Q: What does r²SCAN, from the optical spectrum give for tetragonal Ta2Mn in I4/mmm?
A: The free-carrier plasma frequency ωp is 5.21 eV.

Task: estimate the r²SCAN, from the optical spectrum result for WC-type osmium monoboride.
Answer: free-carrier plasma frequency ωp 6.57 eV

Task: estimate the r²SCAN+rVV10, from the optical spectrum result for hexagonal zirconium nitride in P6_3/mmc.
Answer: free-carrier plasma frequency ωp 5.15 eV
In the lab, ZrN (Fm-3m) shows a plasma energy of 7.35 eV (film, 295 K, Drude-Lorentz fit to published optical spectra).

Q: What does r²SCAN+rVV10, from the optical spectrum give for Zr10Sn3Bi3 in P-62m?
A: The free-carrier plasma frequency ωp is 2.37 eV.

Task: estimate the r²SCAN, from the optical spectrum result for orthorhombic Li4Bi3 in Immm (wavelength: 633, thickness: 10).
Answer: free-carrier plasma frequency ωp 6.79 eV

Q: What does r²SCAN, from the optical spectrum give for monoclinic CaY2S3 in C2/m?
A: The free-carrier plasma frequency ωp is 4.63 eV.

Task: estimate the r²SCAN+rVV10, from the optical spectrum result for orthorhombic Y2MnTe7 in Cmmm.
Answer: free-carrier plasma frequency ωp 5.67 eV

Q: What does r²SCAN, from the optical spectrum give for rhombohedral Ta2Zn3Al14Ge in R-3m?
A: The free-carrier plasma frequency ωp is 4.47 eV.